PBEsol+DMFT gives CaRhFeAsP (space group Imm2) a Sommerfeld coefficient γ of 8.140 mJ/(mol K²).

DFT-r2SCAN predicts that Cu₂CdSiTeS₃ (space group Cm) has a constant-volume heat capacity at 50 K of 62.4 J/(mol K), a constant-volume heat capacity at 100 K of 114.4 J/(mol K), a constant-volume heat capacity at 200 K of 163.2 J/(mol K), a constant-volume heat capacity at 298 K of 180.8 J/(mol K), a constant-volume heat capacity at 600 K of 194.4 J/(mol K) and a constant-volume heat capacity at 1000 K of 197.6 J/(mol K).

PBEsol+DMFT at 600 K with a fixed double counting gives Ti₂ZnGa (space group P4/mmm) a magnetic-ion contribution to the states at the poorer edge of the DMFT gap (0 if there is no gap or a wide band sets it) of 0.00 % and an electronic heat capacity coefficient by DMFT of 13.44 mJ/(mol K²).

PBEsol+DMFT predicts that a (0 1 0) slab of Fe₃Si₄ (space group C2/m) (3.6 Å film) has a Sommerfeld coefficient γ of 157.99 mJ/(mol K²).

DFT-r2SCAN gives Cu3Sn with Pt on 6 of 30 Cu sites and Pb on 2 of 10 Sn sites (remark: it fails the test of stability) a reaction volume change ΔV/V_0 (elements → compound) of -8.46 %, a heat of formation (ΔH_form) of -0.0967 eV/atom and an E_hull (compound itself excluded from the hull) of 0.11 eV/atom.

DFT-r2SCAN gives NiRu₂Ir₆ (space group C2/m) a ΔE_hull of 30 meV per atom, an atomisation energy per atom of 6.67 eV/atom, a DOS at E_F of 0.87 per eV per atom, a Sommerfeld constant without mass enhancement of 18.54 mJ/(mol K²), a theoretical density of 19.05 g cm⁻³ and a heat of formation with spin-orbit effects included of -0.017 eV/atom.

r2SCAN+rVV10 gives LuBiCl₆ (space group C2) a phonon entropy at 50 K of 64.8 J/(mol K), a phonon entropy at 100 K of 140.0 J/(mol K), a phonon entropy at 200 K of 251.2 J/(mol K), a phonon entropy at 298 K of 324.8 J/(mol K), a phonon entropy at 600 K of 460.0 J/(mol K) and a phonon entropy at 1000 K of 561.6 J/(mol K).

DFT-r2SCAN predicts that CsCl-type YIr has a ΔE_hull of 0.0 meV per atom, an atomisation energy per atom of 6.48 eV/atom, a DOS at E_F of 0.25 per eV per atom, a Sommerfeld constant without mass enhancement of 1.18 mJ/(mol K²), a theoretical density of 11.7 g cm⁻³ and a heat of formation with spin-orbit effects included of -0.837 eV/atom. As measured, it has a formation enthalpy of -132 kJ/mol (powder, direct synthesis calorimetry at 1473 K).

PBEsol+DMFT gives ZrMo₂C (space group P6₃/mmc) a Sommerfeld coefficient γ of 9.104 mJ/(mol K²).

PBEsol+DMFT gives D019 Fe₃Ga (+1.6% uniaxial strain along [0001], other dimensions held) a Sommerfeld coefficient γ of 85.32 mJ/(mol K²).

DFT-r2SCAN predicts that HfMn4Ge6 (space group Fmm2) has a ΔE_hull of 260 meV per atom, an atomisation energy per atom of 3.86 eV/atom, a DOS at E_F of 0.56 per eV per atom, a Sommerfeld constant without mass enhancement of 14.6 mJ/(mol K²), a theoretical density of 7.94 g cm⁻³ and a heat of formation with spin-orbit effects included of 0.004 eV/atom.

r2SCAN+U predicts that RbV₂WO₈ (space group C2/m) has a ΔE_hull of 46 meV per atom, a DOS at E_F of 0.08 per eV per atom, a Sommerfeld constant without mass enhancement of 2.2 mJ/(mol K²), a theoretical density of 4.00 g cm⁻³ and a total DOS at the Fermi energy calculated with SOC of 0.08 per eV per atom.

r2SCAN+rVV10 gives glassy Se₀.₅₂Te₀.₂₁As₀.₁₈P₀.₀₉ (remark: a learned potential made the glass) a lattice vibrational entropy at 300 K of 5.18 k_B per atom and a phonon zero-point energy of 26.0 meV per atom.

DFT-PBEsol gives B₂AsSb (space group R3m) a lowest Γ-point phonon frequency excluding acoustic modes (imaginary reported as negative) of 110.1 cm⁻¹, a linear CTE α_avg (300 K) of 4.673 ×10⁻⁶ K⁻¹, an in-plane (⊥ c) coefficient of linear thermal expansion at 300 K of 4.931 ×10⁻⁶ K⁻¹, an α_c at 300 K of 4.157 ×10⁻⁶ K⁻¹, a Grüneisen parameter at 300 K of 0.879 and an isobaric heat capacity C_p at T = 300 K of 72.52 J/(mol K).

PBEsol+DMFT predicts that Co4Al3Sn (space group P4/mmm) has a Sommerfeld coefficient γ of 13.440 mJ/(mol K²).

r2SCAN+rVV10 predicts that calcioaravaipaite (Ca₂PbAlF₉) has a phonon entropy at 50 K of 27 J/(mol K), a phonon entropy at 100 K of 86 J/(mol K), a phonon entropy at 200 K of 209 J/(mol K), a phonon entropy at 298 K of 309 J/(mol K), a phonon entropy at 600 K of 515 J/(mol K) and a phonon entropy at 1000 K of 676 J/(mol K).